Computed values

optB88-vdW gives Cu6 Sc1 Y1 (P4/mmm, #123) (on the lattice of YScZn6) a calculated energy gap of 0.00 eV.
r2SCAN meta-GGA predicts that Ge1 La4 O10 Zr1 (Amm2, #38) (on the lattice of La4HfZrO10) has a 50th-percentile optical transition energy of 8.586 eV.
r2SCAN+rVV10 predicts that WSi2 (001) on top of WS2 (0001) (remark: this method failed a lab check: work of separation) has an ideal work of separation of 0.516 J m⁻².
HSE06 hybrid DFT gives Al1 Ga2 N3 (P3m1, #156) (+2% uniaxial strain along [0001]) a calculated Eg (direct) of 3.450 eV. Experiment gives Al1 Ga2 N3 (alloy, P63mc) a band gap of 4.09 eV (film, photoluminescence peak).